Calculated properties

1. L12 Ni3Cu: DFT-r2SCAN Fermi-level DOS projected onto Ni 3d orbitals (per eV per Ni atom) 0.90, Fermi-level DOS projected onto Cu 3d orbitals (per eV per Cu atom) 0.23
2. Ag2MgGeS4 [I-4, tetragonal], at 300 kelvin: DFT-r2SCAN lattice thermal conductivity κ_L of an individual 100 nm crystallite along the a axis 0.62 W/mK, phonon thermal conductivity in the b direction inside one 100 nm grain 0.62 W/mK, grain-interior phonon thermal conductivity parallel to c at 100 nm grain size 0.52 W/mK
3. GaPOS3 [P1], +2.4% uniaxial strain along [001]: DD-r2SCANH calculated smallest direct gap 5.076 eV
4. PtAg5, (10-10) film, about 13 Å thick ({11-20} on the underlying hexagonal axes), with Hg for the outermost Ag: DFT-PBEsol avg. NN distance r_NN 2.797 Å, distance between the outermost atomic planes 11.58 Å, nearest-neighbour separation between a substitutional atom and the host film 2.770 Å
5. Cr3Si-type Nb3Rh: r2SCAN-L cell volume per atom 17 A^3/atom [observed: volume = 16.73 Å³/atom (diffraction)]
6. Ca2Pt4InAl3 [P-4m2, tetragonal]: DFT-r2SCAN DOS at the Fermi level (SOC included) 0.41 per eV per atom
7. CaIrO3-type MgGeO3: DFT-r2SCAN band gap pressure coefficient 51.1 meV/GPa, calculated band gap volume deformation potential -9.64 eV, calculated direct band gap deformation potential ∂E_g,dir/∂ln V -9.78 eV, bulk modulus 189 GPa [observed: MgGeO3 (ilmenite structure, R-3): bulk modulus = 187 GPa (isothermal, pressure derivative assumed 4, static compression)]
8. La2Ir4SnGe3 [P-4m2, tetragonal]: DFT-r2SCAN calculated energy gap including spin-orbit interaction 0.00 eV
9. T′-phase La2CuO4: DFT-r2SCAN percent a-axis strain at 1% volumetric strain 0.28, Δc/c (%) per 1% ΔV/V 0.44
10. C2/m Nb6C5(021) on P42/mnm MgF2(101): r2SCAN+rVV10 with HSE06 band edges (remark: this method failed a lab check: a barrier's change between two metals on one substrate) n-type Schottky barrier height 2.26 eV, p-type Schottky barrier height 7.38 eV
11. Ta5Rh [Cmmm], +3% uniaxial strain along [100], other dimensions held: DFT-HSE06 mean density of states in a window of roughly ±0.2 eV centred on E_F 0.574 states/eV per atom, strain energy 14.49 meV per atom, applied uniaxial stress (σ > 0 for tension) 8.415 GPa
12. Ge2AsTe3 [Immm, orthorhombic]: r2SCAN+rVV10 C_abs/V of a small sphere in water (400–700 nm) 5.4 μm²/μm³, C_abs/V of a small sphere in water (700–1350 nm) 1.3 μm²/μm³
13. Eu3UO7 [P-1, triclinic]: DFT-r2SCAN cell volume per atom 15 A^3/atom
14. orthorhombic CsPbBr3: PET-OMat-S (machine-learned potential) heat of formation -1.5 eV per atom
15. Sc3CuC2 [P63/mmc, hexagonal]: DFT-r2SCAN imaginary part of the dielectric constant due to interband transitions at 0.5 eV 1.6, imaginary part of the dielectric constant due to interband transitions at 0.75 eV 5.6, imaginary part of the dielectric constant due to interband transitions at 1 eV 24, imaginary part of the dielectric constant due to interband transitions at 1.25 eV 26, imaginary part of the dielectric constant due to interband transitions at 1.5 eV 38, imaginary part of the dielectric constant due to interband transitions at 2 eV 29
16. FeS [P4/nmm, tetragonal], under uniaxial strain of +2% in the [100] direction, other dimensions fixed: r2SCAN-L mean density of states in a window of roughly ±0.2 eV centred on E_F 0.485 states/eV per atom, average band velocity magnitude at E_F 3.224 10⁵ m/s
17. PdIn [R-3m, rhombohedral]: r2SCAN+SOC cell volume per atom 18 A^3/atom
18. C7H14N2O4 [P-1, triclinic]: r2SCAN+rVV10 with HSE06 band edges (remark: only lower bounds) depth of the n-type pinning level below E_C 2.28 eV
19. SrPt2Ge [Pnma]: DFT-r2SCAN average QTAIM charge of Sr 1.40 e, average QTAIM charge of Pt -0.84 e, average QTAIM charge of Ge 0.28 e
20. InAlF4 [C2/c, monoclinic], negative charge carriers (e⁻): HSE06 + SOC thermopower S with 1e+18 carriers/cm³ at 900 K -716 uV/K, thermopower S with 1e+19 carriers/cm³ at 900 K -518 uV/K, thermopower S with 1e+20 carriers/cm³ at 900 K -320 uV/K, thermopower S with 1e+21 carriers/cm³ at 900 K -130 uV/K
21. Ca2RuAlO6 [Fm-3m, cubic]: DFT-r2SCAN (remark: not the ground state) net spin moment 0.3 μB per atom
22. Hg3Zn3SeTe5 [Pm, monoclinic], lithium replacing mercury (Li_Hg) (site 2 of 3), 1-in-6 replacement: SevenNet-l3i5 (machine-learned potential) substitution energy E_sub -1.2 eV
23. SnWO5 [Amm2, orthorhombic]: DFT-HSE06 min. optical phonon freq. at Γ (imag. as negative) -262.7 cm⁻¹
24. HoNiSn [P-62m]: DFT-r2SCAN average interband ε₂ between 800 and 2500 nm 25
25. Pmc21 AlGaN2(010) [wurtzite (10-10)] on P2/c ScNbO4(010): r2SCAN+rVV10 with HSE06 band edges valence band discontinuity ΔE_v (positive if higher in AlGaN2) 1.70 eV, conduction band discontinuity ΔE_c (positive if higher in AlGaN2) 0.953 eV
26. Hf4Rh7Ge6 [Im-3m, cubic]: DFT-r2SCAN unscreened Drude ħω_p 2.11 eV, lowest plasmon energy ħω_pl 20.52 eV, solar absorptance of an opaque sample 47 %, visible transmittance T_vis at a film thickness of 10 nm 17 %, average interband ε₂ between 800 and 2500 nm 19
27. F-43m TiPtGe(100) on P-4m2 InGaP2(100) [zincblende (110)]: r2SCAN+rVV10 work per unit area to separate the interface into two free surfaces 1.76 J/m2, minimum distance across the interface d_min 2.41 Å, interface dipole barrier -0.517 eV
28. La4Ni2Zn3 [P2/m, monoclinic], (100) surface, La-terminated, with Zn beneath: DFT-r2SCAN WF 2.4 eV
29. TaNbSe2S2 [Pm], 2 + 2 superlattice: HSE06+D3(BJ) (remark: doubtful: this method may have relaxed the cell to another structure than the given one) cell volume per atom 19 A^3/atom
30. NaMgRhH6 [F-43m, cubic]: DFT-r2SCAN heat of formation -0.4 eV per atom
31. LiNbO3-type FeScO3 [R3c, rhombohedral]: r2SCAN+U Fe-projected mean phonon frequency 246 cm⁻¹, Sc-projected mean phonon frequency 279 cm⁻¹, O-projected mean phonon frequency 429 cm⁻¹
32. ZnTiW(PO4)3 [R3c, rhombohedral]: r2SCAN+U magnetization 0.15 T